Within TPSS, TiRu in R-3m is found to have a V/N of 14.4 A^3/atom. In experiments on TiRu (Pm-3m), the volume is 14.42 Å³/atom (diffraction).
Within PET-MAD-S 1.6 (machine-learned potential), Mg1 Te1 in Fm-3m, cubic is found to have a V/N of 26.4 A^3/atom. Experiment gives Mg1 Te1 (P63mc) a volume of 33.00 Å³/atom (diffraction).
Cu1 Pt1 in I41/amd, tetragonal was studied in EAM (force field), where its V/N equals 12.8 A^3/atom.
Au1 Cl2 Rb1 in C2/m, monoclinic was studied in r²SCAN+rVV10, where its V/N equals 29.7 A^3/atom.
Within r²SCAN+rVV10, MnV(BO3)2 in P-1 is found to have a V/N of 8.9 A^3/atom.
half-Heusler LiCdAs in F-43m was studied in LDA, where its V/N equals 19.4 A^3/atom.
Cd5 N3 Ti4 in R-3m, rhombohedral was studied in r²SCAN, where its V/N equals 14.7 A^3/atom.
ScAg2 in I4/mmm was studied in PBEsol, where its V/N equals 18.0 A^3/atom.
Within AM05, WC-type MoP is found to have a V/N of 14.0 A^3/atom. When MoP (P-6m2) is measured, the volume is 14.35 Å³/atom (diffraction).
Within r²SCAN+rVV10, Cs2UO4 in I4/mmm is found to have a V/N of 20.2 A^3/atom.
Within PBE, AlSbO4 in P-421m is found to have a V/N of 10.6 A^3/atom.
F6 Li2 Th1 in Fm-3m, cubic was studied in r²SCAN, where its V/N equals 10.6 A^3/atom.